DFT results

Compound, Symmetry, Functional, Result, expt.
SrMg2P2, P-3m1, r2SCAN+rVV10, density 2.86 g/cm³; formation energy ΔE_cp relative to the most competing phases -130 meV per atom; cohesive energy 3.69 eV/atom, -
kesterite Cu2ZnGeS4, I-4, r2SCAN meta-GGA, density 4.406 g/cm³; mean distance to the closest neighbouring atom 2.274 angstrom; cell parameter a 5.307 angstrom; unit-cell parameter c 10.53 angstrom; average distance from the Ge site to its 4 nearest neighbors 2.255 angstrom, "a = 5.342, c = 10.51 Å (X-ray diffraction); Cu2ZnGeS4 (orthorhombic wurtz-stannite, Pmn21): density 4.35 g/cm³ (calculated from X-ray cell)"
HfTaV4 intermetallic, "F-43m, #216", r2SCAN meta-GGA, density 10 g/cm³, -
strontium nickel palladium antimonide (Sr2NiPd3Sb4), "P-4m2, #115", r2SCAN meta-GGA, density 7.54 g/cm³, -